r²SCAN predicts that orthorhombic perovskite SmScO3 (at 300 kelvin) has a lattice thermal conductivity of 4.5 W/(m K), an isotopically pure lattice thermal conductivity of 4.6 W/(m K), a lattice thermal conductivity in 100 nm grains of 2.9 W/(m K), a lattice thermal diffusivity of 1.7 mm²/s, an isochoric heat capacity of 2.60 MJ/(m³ K) and a heat capacity weighted anharmonic linewidth percent of frequency of 2.6.
Experimentally, CrCl3 (C2/m) has an optical gap of 3.1 eV (monoclinic layered, optical transmission). HISS predicts that monoclinic CrCl3 (using the Hubbard-U-corrected r2SCAN-rVV10 structure) has a calculated band gap of 4.70 eV.
r²SCAN+rVV10 gives Rb2NaScSb2 [Ibam] a mean Bader basin volume (Rb) of 33.1 Å³, a mean Bader basin volume (Na) of 10.8 Å³, a mean Bader basin volume (Sc) of 14.1 Å³ and a mean Bader basin volume (Sb) of 62.9 Å³.
r²SCAN+U gives KNiIrF6 [Imma] an electrons per atom (filled shells, K 3p) of 6.0, a band centre from the valence band top (filled shells, K 3p) of -13.17 eV, an electrons per atom (filled shells, Ni 3d) of 8.1, a band centre from the valence band top (filled shells, Ni 3d) of -3.09 eV, an electrons per atom (filled shells, Ir 5d) of 6.9 and a band centre from the valence band top (filled shells, Ir 5d) of -1.93 eV.
r²SCAN+rVV10 predicts that Na2PaU2Se6 [C2/m] has an electron density of states mass of 0.71 m_e, an effective density of conduction states at 300 K of 1.5e+19 per cm³, a distance to the next conduction band of its spin of 0.21 eV, a distance to the conduction bottom of the other spin of 0.50 eV, a hole mass of 6.5 m_e and a hole density of states mass of 11 m_e.
r²SCAN+U gives Cu2NiO4 [I41/a] a distance to the next valence band of its spin of 0.33 eV.
r²SCAN + SOC predicts that Ca2LaNi6Pt3 [R-3m] has an orbital moments (spins along c, Ni) of 0.033 μB.
r²SCAN + SOC gives Cs2Pt [P63/mmc] (remark: The undoped crystal's own electrons and holes change the coefficient by 10 μV/K or more up to 10¹⁸ per cm³ at 900 K, and the second set's often at heavier doping and lower temperature too. Those values hang on the gap, and on giving electrons and holes the same relaxation time. HSE06 gives these bands a gap of 2.17 eV; The holes are so heavy that they may hop rather than move in bands, which the calculation assumes) a undoped Seebeck coefficient (900 K) of -898 μV/K.